r²SCAN+rVV10 predicts that As4 Br16 Ga4 Hg11 (C2/m) has a me* (⊥ ab) of 0.16 m_e, an electron effective mass along [100] of 0.35 m_e and a b-axis electron effective mass of 0.37 m_e.

r²SCAN+U+rVV10 gives MnSbO4 (Cmmm) a conduction-band effective mass of 7.00 m_e.

r²SCAN gives Sc2Mg3Zr3 (Amm2) a Curie–Weiss temperature of -2.3 K.

r²SCAN+rVV10 with HSE06 band edges predicts that a Ta (110) contact to 1L-Bi₂Se₃ (remark: the sheet didn't stay whole; this method failed a lab check: a barrier's change between two contacts, against spectra) has a hole Schottky barrier of 1.331 eV.

PET-OMat-S (machine-learned potential) gives In1 Sn2 Te4 (I4̄2d) a GH of 11.19 GPa, a polycrystalline Young's modulus (Hill) of 29.00 GPa, an elastic stiffness constant C11 of 49.84 GPa, an elastic stiffness constant C12 of 8.95 GPa, an elastic stiffness constant C13 of 17.51 GPa and an elastic stiffness constant C33 of 28.81 GPa.

r²SCAN gives the (110) surface of γ-Au5Zn8 (I-43m) (ending in AuZn over Au2Zn2) a directionally averaged tensile surface stress of 1.7 N/m.

r²SCAN, harmonic gives Hf1 N2 Zr1 (R3̄m) a lowest Γ-point optical phonon frequency (r2SCAN, negative if imaginary) of 137 cm⁻¹, a r2SCAN frequency of the highest-lying Γ phonon before the LO-TO correction of 515 cm⁻¹, a min. cell-doubling phonon freq. (r2SCAN, imaginary as negative) of 89 cm⁻¹, a r²SCAN minimum phonon frequency (negative if imaginary, otherwise set to 0) of 0 cm⁻¹, a r²SCAN maximum phonon frequency ω_max of 531 cm⁻¹ and a first moment of the normalized r2SCAN phonon density of states of 322 cm⁻¹.

r²SCAN predicts that Au2 Bi2 In1 (P6₃/mmc) (under 2 GPa) has a volume per atom of 26 Å3/atom.

r²SCAN predicts that the (111) Fe₂NiGa inverse Heusler alloy surface (terminated by half a layer of Fe, with Ga beneath) has a work function φ of 4.2 eV.

r²SCAN gives KLiPO₃F·H₂O (P2₁/c) a Vzz(K) of -1.22 ×10²¹ V/m², a (Vxx − Vyy)/Vzz at the K site of 0.46, an abs(CQ) for K of 1.79 MHz, a maximum potassium nuclear quadrupole resonance (NQR) frequency of 0.924 MHz, a Vzz(Li) of 0.073 ×10²¹ V/m² and a (Vxx − Vyy)/Vzz at the Li site of 0.63.

SevenNet-l3i5 (machine-learned potential) predicts that Sr2Pt2GaGe (P4mm) (remark: doubtful: it relaxed to a cell whose proportions differ from the given one's by over 8%) has a lowest optical phonon frequency at Γ (imaginary shown as negative) of 54.42 cm⁻¹.

r²SCAN predicts that YFe4Ga (F-43m) has a magnetic moment per atom of 1.6 μ_B/atom.

HSE06 gives the (11-20) surface of Y4PtZn2Al (R-3m) (12.4 Å film) (remark: doubtful: it includes the strain energy of another functional's geometry) a surface energy of 1.1 J/m².

HSE06 with spin–orbit coupling gives holes in LiSrSbS3 (P21/c) a largest ratio of power factor to scattering time at 300 K of 6.2 ×10¹⁰ W/(m K² s), a largest ratio of power factor to scattering time at 600 K of 15 ×10¹⁰ W/(m K² s) and a largest ratio of power factor to scattering time at 900 K of 19 ×10¹⁰ W/(m K² s).

phonons at Γ and the response to a field (r²SCAN) gives Ga2 P2 Sr1 (P2/m) (temperature: 900, bands: hse06, carriers: holes, doping: 19) a static dielectric constant εs (AMSET input) of 16.2 and an effective POP energy of 32 meV.

r²SCAN+U+rVV10 gives VF₄ (vanadium(IV) fluoride) (P2₁/c) (remark: without LO-TO splitting) a highest phonon wavenumber at q = 0 (without LO–TO splitting) of 772 cm⁻¹.

MEAM (force field) gives D022 VPt₃ (uniaxial strain ε = +0.75% along [110]) a lowest optical phonon frequency at Γ (imaginary shown as negative) of 124.2 cm⁻¹.

PBE0 gives a vacancy of Mg next to a vacancy of O in MgO (Fm-3m) a binding energy Eb (Va_{Mg}′ + Va_{O}•• ⇌ (Va_{Mg}–Va_{O})•, positive = bound) of 2.01 eV, a binding energy Eb (Va_{Mg}′′ + Va_{O}•• ⇌ (Va_{Mg}–Va_{O})×, positive = bound) of 2.61 eV, a binding energy Eb (Va_{Mg}′′ + Va_{O}• ⇌ (Va_{Mg}–Va_{O})′, positive = bound) of 1.36 eV and a binding energy Eb (Va_{Mg}′′ + Va_{O}× ⇌ (Va_{Mg}–Va_{O})′′, positive = bound) of 0.12 eV.

r²SCAN+rVV10 shifted to the HSE06 gap predicts that C₅H₇N₃ (P2₁2₁2₁) has a n∞ of 1.85, an electronic dielectric constant of 3.42, a refractive index at 589 nm of 1.91, a static electronic birefringence of 0.412, a birefringence Δn at 589 nm of 0.477 and an Abbe value of 18.

GGA-PBEsol gives rock-salt RbF (Fm-3m) (+1% uniaxial strain along [001]) an ε(0) of 7. In the lab, unstrained RbF (Fm-3m) shows a static permittivity of 6.48 (290 K).

r²SCAN gives Pt2 Sc1 Sn2 V1 (Pmn2₁) a hydrostatic pressure coefficient of the energy gap of 10.3 meV/GPa, a theoretical V(dE_g/dV) of -1.27 eV, a theoretical dE_g^dir/d ln V of -2.66 eV, a d ln μ/d ln V of the magnetic moment μ of 4.49 and a bulk modulus of elasticity of 123 GPa.

r²SCAN gives BaRu2Sn (R-3m) a DOS near EF (about ±0.2 eV) of 0.518 states/eV per atom, a ⟨vF⟩ of 4.468 10⁵ m/s, a spin polarization near the Fermi level of 59.36 % and a highest spin magnetic moment among all atomic sites of 0.848 μB.

r²SCAN predicts that Ir3 Ti2 Y1 (P4/mmm) has a DOS at the Fermi level of 0.24 per eV per atom.

HSE06 with spin–orbit coupling predicts that valence-band holes in D022 tantalum trialuminide (I4/mmm) has a Seebeck coefficient at 300 K and a carrier concentration of 1e+18 cm⁻³ of -16 uV/K, a Seebeck coefficient at 300 K and a carrier concentration of 1e+19 cm⁻³ of -15 uV/K, a Seebeck coefficient at 300 K and a carrier concentration of 1e+20 cm⁻³ of -11 uV/K and a Seebeck coefficient at 300 K and a carrier concentration of 1e+21 cm⁻³ of 41 uV/K.

r²SCAN gives Mg1 Sr2 Zn6 (P3̄m1) a Vzz(Sr) of -0.89 ×10²¹ V/m², a (Vxx − Vyy)/Vzz at the Sr site of 0.00, an abs(CQ) for Sr of 6.54 MHz, a maximum strontium nuclear quadrupole resonance (NQR) frequency of 1.09 MHz, a Vzz(Mg) of 0.20 ×10²¹ V/m² and a (Vxx − Vyy)/Vzz at the Mg site of 0.00.

r²SCAN gives Ag5 Mg1 Zn1 (P4/mmm) an elastic modulus c11 of 101 GPa, an elastic modulus c12 of 77.2 GPa, an elastic modulus c13 of 76.8 GPa, an elastic modulus c33 of 99.1 GPa, an elastic modulus c44 of 31.5 GPa and an elastic modulus c66 of 23.6 GPa.

r²SCAN gives CuCrS₂ (copper chromium disulfide) (R3m) a Néel temperature TN of 56 K, a magnetic ordering temperature in the mean-field approximation of 109 K, a Curie–Weiss temperature of 85 K, an energy width of the spin-wave spectrum of 32 meV, a max. magnon speed of 1.9 km s⁻¹ and a min. magnon speed of 0.86 km s⁻¹. When it is measured, the Néel temperature is 39 K and the Curie-Weiss temperature is -118.5 K (for Cr, from the magnetic susceptibility, on a powder).

r²SCAN predicts that the (201) Hf1 N1 Zr2 surface (C222₁) (slab: large) has a r²SCAN ΔE_ads(O) of -4.074 eV.

r²SCAN+U gives Cl4 Cs1 U1 (C2/c) a magnitude of the spin contribution to the uranium magnetic moment in the presence of SOC of 2.52 μB and a total ms (with SOC) of 2.91 μB per formula unit.

r²SCAN+rVV10 gives C15H20O4S (P-1) a Vzz(S) of -2.73 ×10²¹ V/m², a (Vxx − Vyy)/Vzz at the S site of 0.78, an abs(CQ) for S of 4.59 MHz and a maximum sulfur nuclear quadrupole resonance (NQR) frequency of 2.51 MHz.

r²SCAN gives F12 Na6 P1 (P1̄) a hole effective mass mh* at 12° to the [011] axis of 37 m_e.

r²SCAN+rVV10 gives Ni1 Rb1 Se3 U1 (Cmcm) a theoretical band gap in the semiconducting spin channel of 1.52 eV.